First-principles data

At the HSE06 hybrid DFT level, Mg2HgZn2Se5 (R3m, #160) (+2% [11-20] uniaxial strain) shows an average volume per atom of 26 A^3/atom.
At the r2SCAN meta-GGA level, Sc3Ni2Cu3 (P-62m, #189) shows an average volume per atom of 15 A^3/atom.
According to r2SCAN meta-GGA, SrTaH7 (P21/m) (at 6 GPa) has an average volume per atom of 9 A^3/atom.
According to HSE06+D3(BJ), I4Br3F (Imm2, #44) has an average volume per atom of 34 A^3/atom.
At the r2SCAN meta-GGA level, Ti4Mo2Al3C3 (C2/c, #15) shows an average volume per atom of 13 A^3/atom.
At the r2SCAN meta-GGA level, MoCoGa (F-43m, #216) shows an average volume per atom of 14 A^3/atom.
According to r2SCAN meta-GGA, Nb2MoCo (P4/mmm, #123) has an average volume per atom of 16 A^3/atom.
According to r2SCAN meta-GGA, Nb3CoC (Cmcm, #63) has an average volume per atom of 14 A^3/atom.
At the r2SCAN meta-GGA level, Ga3AlBAs5 (R3m, #160) shows an average volume per atom of 21 A^3/atom.
According to r2SCAN meta-GGA, Ca2RhPd3Sn4 (P-4m2, #115) has an average volume per atom of 22 A^3/atom.
At the HSE06 hybrid DFT level, Ca4SnSiO8 (Cmmm, #65) shows an average volume per atom of 12 A^3/atom.
According to DFT (PBEsol), CaLiAuAl (Cmc2_1, #36) has an average volume per atom of 21 A^3/atom.
At the HSE06 hybrid DFT level, blue gold (AuIn2) (+1.6% [111] uniaxial strain) shows an average volume per atom of 24 A^3/atom. Experiment gives unstrained AuIn2 (Fm-3m) a volume of 22.91 Å³/atom (diffraction).
According to r2SCAN meta-GGA, t-hafnium dioxide (under 5 GPa pressure) has an average volume per atom of 11 A^3/atom. When HfO2 (P21/c) at ambient pressure is measured, the volume is 11.53 Å³/atom (diffraction).
At the r²SCAN+rVV10 level, CsCuSbSe3 (P21/m) shows an average volume per atom of 29 A^3/atom.
According to r²SCAN+U, strontium chromite (P2_1/m, #11) has an average volume per atom of 12 A^3/atom.
According to r2SCAN meta-GGA, orthorhombic YFeO3 (Pnma) has an average volume per atom of 11 A^3/atom. Experimentally, it has a volume of 11.19 Å³/atom (diffraction).
At the PET-OMAD-S (machine-learned potential) level, Sb3Se2 (R-3m) shows an average volume per atom of 27 A^3/atom.
According to PET-OMat-S+D3(BJ) (machine-learned potential), InGa5AlSb7 (R3m, #160) has an average volume per atom of 30 A^3/atom.
According to WC, Hf3Sn (Pm-3n) has an average volume per atom of 21 A^3/atom.
According to r²SCAN+rVV10, C30H28S2 (P-1, #2) has an average volume per atom of 10 A^3/atom. Experiment gives it a volume of 9.23 Å³/atom (123 K, diffraction).
At the r2SCAN meta-GGA level, ordered LaSn0.25Ge0.75 (Cm, #8) (under biaxial strain of -3% in the (010) plane) shows an average volume per atom of 27 A^3/atom.
According to PET-OMat-S (machine-learned potential), SrMg2SnGe (P4/mmm, #123) (periodic 2/2 multilayer) has an average volume per atom of 26 A^3/atom.
At the r2SCAN meta-GGA level, Ta2MoZn (P4/mmm, #123) shows an average volume per atom of 16 A^3/atom.
At the PET-OMat-S+D3(BJ) (machine-learned potential) level, InGaS2 (C2/c) shows an average volume per atom of 23 A^3/atom.
At the r2SCAN meta-GGA level, ordered ScAs0.5P0.5 (R-3m, #166) shows an average volume per atom of 20 A^3/atom.
At the r2SCAN meta-GGA level, Fe2Ru9Cu (P4/mmm, #123) (under biaxial strain of -0.75% in the (001) plane) (remark: doubtful) shows an average volume per atom of 13 A^3/atom.
At the r2SCAN meta-GGA level, Ta5Nb6Pd (Immm, #71) shows an average volume per atom of 18 A^3/atom.
According to r²SCAN+D3(BJ), Sb2SnSe5 (P1) has an average volume per atom of 33 A^3/atom.
At the PET-OMat-S (machine-learned potential) level, VRuCoNi (Pmmm, #47) shows an average volume per atom of 12 A^3/atom.
According to r²SCAN+D3(BJ), OsOBr2 (Immm, #71) has an average volume per atom of 21 A^3/atom.
According to DFT-LDA, 1T-manganese diselenide (P-3m1, #164) has an average volume per atom of 18 A^3/atom. In the lab, MnSe2 (Pa-3) shows a volume of 22.02 Å³/atom (diffraction).